Simulation summary

| formula | space group | case | experimental value | theory | remark | result |
|---|---|---|---|---|---|---|
| CoAuS2 | P6_3/mmc | - | - | r2SCAN shifted to the HSE06 gap | - | calculated onset–gap separation (E_onset − E_gap) 1.09 eV; direct-transition absorption onset at α = 10 × 10⁴ cm⁻¹ 2.49 eV; α_dir(589 nm) 0.00 per μm; ideal PCE at 0.5 μm absorber thickness (direct transitions only) 6.9 % |
| Mg2In2Bi | P4/mbm | - | - | r2SCAN+rVV10 | - | occupation n_6p per Bi atom 3.4; occupied Bi 6p band center relative to the Fermi level -2.71 eV |
| MgNbRuGa | F-43m | - | - | hybrid DFT (HSE06) | - | calculated lowest direct bandgap 1.60 eV; calculated electronic band gap Eg with SOC included 1.00 eV |
| half-Heusler ZrNiGe | - | - | - | DFT (r2SCAN) | - | electronic contribution to the dielectric constant 18.4; ionic permittivity 4.93; refr. index 4.29; Δn 0.000; reflectance R (hν < Eg) 0.387; αel 10.2 Å³ per formula unit |
| FeSnF4 | C2/c | 119Sn Mössbauer spectroscopy | - | DFT (r2SCAN) | - | isomer shift (IS) at the Sn site relative to CaSnO3 or SnO2 3.75 mm/s; quadrupole splitting ΔEQ of Sn 1.43 mm/s; main component Vzz of the EFG tensor at Sn -17.0 ×10²¹ V/m²; EFG asymmetry (Sn) 0.29 |
| Y4N2Te2Se | C2/m | - | - | DFT (r2SCAN) | - | occupation n_5p per Te atom 4.7; Te 5p-band center vs. VBM (occupied states) -2.01 eV; occupation n_4p per Se atom 4.7; Se 4p-band center vs. VBM (occupied states) -3.28 eV |
| CoAs2 (cobalt diarsenide) | P2_1/c | holes in the valence band | - | HSE06 + spin-orbit coupling | - | highest power factor normalised by the relaxation time at 300 K with a Seebeck coefficient of magnitude no less than 100 microvolts per K 9.3 ×10¹⁰ W/(m K² s); highest power factor normalised by the relaxation time at 600 K with a Seebeck coefficient of magnitude no less than 100 microvolts per K 36 ×10¹⁰ W/(m K² s) |
| W2RhIr | Pmmm | - | - | DFT (r2SCAN) | - | occupation n_5d per W atom 4.9; occupied W 5d band center relative to the Fermi level -3.19 eV; occupation n_4d per Rh atom 8.2; occupied Rh 4d band center relative to the Fermi level -3.36 eV; occupation n_5d per Ir atom 7.8; occupied Ir 5d band center relative to the Fermi level -3.77 eV |
| NiSb2(110)/CaZrO3(010), coincidence cell 2 | - | - | - | r2SCAN+rVV10 with HSE06 band edges | this method failed a lab check: a barrier's change between two metals on one substrate | n-type barrier height 2.12 eV; p-type barrier height 3.52 eV |
| TaCu2 | I4/mmm | - | - | DFT (PBEsol) | - | min. optical phonon freq. at Γ (imag. as negative) 141.7 1/cm; c-axis ρe-ph at 300 K 23.01 μΩ·cm |
| K2ZnCl2Br2 | I4/mmm | on the lattice of K2CdCl2Br2 | - | DFT (PBEsol) | - | CBM effective mass 0.47 m_0 |
| Sr5CaTe6 | C2/m | - | - | r2SCAN+rVV10 shifted to the HSE06 gap | - | refractive index in the long-wavelength limit 2.34; electronic contribution to the dielectric constant 5.49; refractive index at 589 nm 2.51; birefringence Δn at long wavelengths 0.000; 589 nm birefringence 0.000; direct-transition absorption onset at α = 1 × 10⁴ cm⁻¹ 3.23 eV |
| MnPd6Cu2 | C2/m | - | - | DFT (r2SCAN) | - | elastic constant C11 244 GPa; elastic constant C12 150 GPa; elastic constant C13 110 GPa; elastic constant C22 210 GPa; elastic constant C23 145 GPa; elastic constant C33 255 GPa |
| Ni4AlAs3 | P-6m2 | - | - | hybrid DFT (HSE06) | - | calculated electronic band gap 0.0 eV |
| P-3m1 PtS2(0001) on Fm-3m KCl(100) | - | - | - | r2SCAN+rVV10 with HSE06 band edges | - | VBM of PtS2 relative to KCl 1.44 eV; CBM of PtS2 relative to KCl -3.96 eV |
| Ti2FeIr2AuAl2 | P-4m2 | - | - | DFT (r2SCAN) | - | logarithmic volume derivative of the magnetic moment 2.36; modulus of hydrostatic compression 195 GPa |
| BiCoPaO5 | C2/c | - | - | r2SCAN+U | - | magnitude of CQ(Co) 55.2 MHz; frequency of the uppermost Co NQR line 11.2 MHz |
| CuRu3O8 | Cmmm | - | - | r2SCAN+U | - | magnetization M 0.1 μB/atom |
| LuInO3 | P6_3cm | - | - | G0W0@r2SCAN (with r2SCAN's spin-orbit coupling added) | - | calculated smallest direct gap from G0W0 with spin-orbit coupling 3.86 eV; calculated Eg,dir − Eg (G0W0+SOC) 0.18 eV |
| La3RuTe | Pnma | - | - | r2SCAN+rVV10 | - | elastic constant C44 25.8 GPa; elastic constant C55 24.4 GPa; elastic constant C66 24.5 GPa |
| Na2UTeO7 | Ama2 | electrons | - | HSE06 + spin-orbit coupling | The electrons are so heavy that they may hop rather than move in bands, which the calculation assumes | Seebeck coefficient S at T = 900 K and doping concentration 1e+18 cm⁻³ -817 μV/K; Seebeck coefficient S at T = 900 K and doping concentration 1e+19 cm⁻³ -618 μV/K; Seebeck coefficient S at T = 900 K and doping concentration 1e+20 cm⁻³ -420 μV/K; Seebeck coefficient S at T = 900 K and doping concentration 1e+21 cm⁻³ -220 μV/K |
| PbCl4 (lead(IV) chloride) | I-42m | under an applied pressure of 6 GPa | - | sX-LDA | - | min. optical phonon freq. at Γ (imag. as negative) 65.96 1/cm |
| amorphous HfO2-La2O3-TiO2 (molar ratio 66.3:12.4:21.3) | - | - | - | r2SCAN+rVV10 | a learned potential made the glass | average Born effective charge of Hf 4.99 e; average Born effective charge of La 4.33 e; average Born effective charge of O -2.51 e; average Born effective charge of Ti 4.56 e |
| ErMn2O5 | Pbam | - | - | r2SCAN+U | - | Weiss temperature neglecting the 4f magnetic moments 19 K |
| Ca2Co5Ge4 | Fmmm | - | - | DFT (r2SCAN) | - | Ca 3d contribution to N(EF) in states per eV per Ca atom 0.22; Co 3d contribution to N(EF) in states per eV per Co atom 0.37; Ge 4s contribution to N(EF) in states per eV per Ge atom 0.024; Ge 4p contribution to N(EF) in states per eV per Ge atom 0.19 |
| La2Bi2OS4F | P-4m2 | - | - | DFT (r2SCAN) | - | mass density 6.46 g/cm^3 |
| Bi4As2Se3 | P-3m1 | substitutional Mn impurity at the Bi site | - | r2SCAN+rVV10, against HSE06's band edges | - | acceptor ionization energy 0.18 eV; distance of the deepest charge transition level from the closer band edge 0.18 eV |
| La3RuGa3Ge2 | P-62m | - | - | DFT (r2SCAN) | - | Ge 4p contribution to N(EF) in states per eV per Ge atom 0.11 |
| CdBeSe2 | Pna2_1 | - | - | PBEsol, with the gap widened to HSE06's | - | ε∞ (scissor-corrected to the HSE06 gap) 5.9; ε_static (Eg widened to the HSE06 value) 9.1 |
| Cu3Ru4O12 | Im-3 | - | - | r2SCAN+U | - | main component Vzz of the EFG tensor at Cu -9.16 ×10²¹ V/m²; EFG asymmetry (Cu) 0.04; magnitude of CQ(Cu) 48.7 MHz; frequency of the uppermost Cu NQR line 24.4 MHz; main component Vzz of the EFG tensor at Ru -0.93 ×10²¹ V/m²; EFG asymmetry (Ru) 0.00 |
| TaP (tantalum phosphide) | I4_1md | - | band gap = 0 eV (metallic, no gap) | r2SCAN+SOC | - | calculated electronic band gap 0.0 eV |
| Li2CrCl4 | C2/m | - | - | r2SCAN+U | - | Néel temperature TN 7.2 K; mean-field ordering temperature 34 K; paramagnetic Curie–Weiss temperature -30 K; magnon band width 5.1 meV; maximum magnon velocity v_max 2.6 km/s; lowest spin-wave speed c_min 0.21 km/s |